First-principles data

Within r²SCAN, Gd5Y3O12 [I212121] (T = 300 K) is found to have a lattice thermal conductivity within one 100 nm grain (a) of 4.5 W/(m K), a lattice thermal conductivity within one 100 nm grain (b) of 4.6 W/(m K) and a lattice thermal conductivity within one 100 nm grain (c) of 4.3 W/(m K).
In experiments on UNi2Al3 (P6/mmm), the bulk modulus is 150 GPa (powder, 295 K, synchrotron XRD in diamond anvil cell). UNi2Al3 [P6/mmm] was studied in r²SCAN, where its bulk modulus equals 126 GPa.